First-principles data

When a neutral Si-on-Mg antisite in Mg4SnSiO8 [F-43m] (28-atom cell) is calculated with GGA-PBE (remark: doubtful: the moment doesn't fit the electron count, so bands are partly filled on this k-mesh), the total spin moment per cell is 0.624 μ_B and the max. atomic spin moment m_s is 0.194 μ_B.
We ran r²SCAN on CrAu2 [Pnma] and found that its largest local moment is 3.72 μ_B, its net magnetization is 0.00 T, its absolute value of the spin polarization at E_F is 0.0 % and its energy by which FM order is favored over the best competing order is -212 meV per magnetic atom.
When lithium chromium oxide [Pmmn] is calculated with r²SCAN+U, the net magnetization is 0.00 μB per atom.
When K2UO3(O2) [Immm] is calculated with r²SCAN+rVV10, the D_calc is 4.96 g/cm3, the formation energy with respect to competing phases is 67 meV/atom and the E_coh is 5.22 eV per atom.
When TiGeO3 [R-3] is calculated with r²SCAN, the ⟨m_h*⟩ (r²SCAN) is 0.62 m₀, the electron density-of-states effective mass is 7.87 m₀, the electron effective mass in the lightest direction is 1.83 m₀, the largest principal value of the conduction-band effective mass tensor is 2.36 m₀, the energy separation to the next conduction band at the CBM is 0.43 eV and the valence-band DOS effective mass is 0.62 m₀.
We ran PET-MAD-S 1.6+D3(BJ) (machine-learned potential) on zinc germanium nitride [R-3m] (remark: without LO-TO splitting) and found that its highest-frequency Γ mode without LO–TO splitting is 683 1/cm. Experiment gives ZnGeN2 (Pna21) a highest zone-centre phonon of 785.9 cm⁻¹ (single crystal, polarized micro-Raman).
When magnesium cyanamide [R-3m] is calculated with GGA-PBEsol, the softest optical mode frequency at q = 0 (negative if unstable) is 257.2 1/cm, the lattice contribution to the thermal conductivity normal to the c axis at room temperature is 22.20 W/mK and the κ_l,avg (300 K, no isotope scattering) is 24.55 W/mK.
When MgPd2Sn [Fm-3m] is calculated with GGA-PBEsol, the formation energy is -0.69 eV per atom.
When K2NiF4-type Eu2TiO4 is calculated with r²SCAN, the largest local moment is 6.57 μ_B, the net magnetization is 1.74 T, the absolute value of the spin polarization at E_F is 86 % and the energy by which FM order is favored over the best competing order is 6 meV per magnetic atom.
When fcc calcium [Fm-3m] (biaxially strained by +2% in the (111) plane) is calculated with PBE+D4, the density of states within about 0.2 eV of the Fermi energy is 1.282 states/eV per atom, the avg. Fermi velocity v_F is 3.879 10⁵ m/s, the c-axis unscreened plasma energy is 3.709 eV, the product of resistivity and electron mean free path, averaged over directions is 14.44 10⁻¹⁶ Ω m², the basal-plane ρλ is 13.40 10⁻¹⁶ Ω m² and the c-axis resistivity–mean free path product is 17.09 10⁻¹⁶ Ω m².
We ran GGA-PBEsol on a 9 µm thick 2H-Al3GaN4 layer with a doping concentration of 2 × 10¹⁵ cm⁻³ and found that its excess energy over the binary phases is 4.5 meV/atom.
When HfNbTi2O8 [C222] is calculated with GGA-PBEsol, the theoretical E_g is 0.00 eV.
When zinc silicon nitride [R-3m] (under uniaxial strain of -3% in the [1-100] direction) is calculated with GGA-PBEsol, the c is 14.97 Å, the D_calc is 6.014 g/cm3, the average nearest-neighbour interatomic distance is 1.930 Å, the minimum first-shell distance around Si is 1.866 Å, the longest center-to-vertex distance in the Si coordination polyhedron is 1.919 Å and the mean lateral strain ε_lat is 0.741 %.
When B1 magnesium oxide (under biaxial strain of +2% in the (111) plane, other dimensions fixed) is calculated with GGA-PBEsol, the strain energy is 8.824 meV/atom and the mean biaxial stress (tension positive) is 7.660 GPa.
When LaPt2Sn2 [P21/m] is calculated with r²SCAN, the formation energy is -0.99 eV per atom.
When Sc3Ni [P6322] is calculated with GGA-PBE, the D_calc is 3.54 g/cm3, the E_coh is 4.38 eV per atom and the D(E_F) is 1.33 per eV per atom.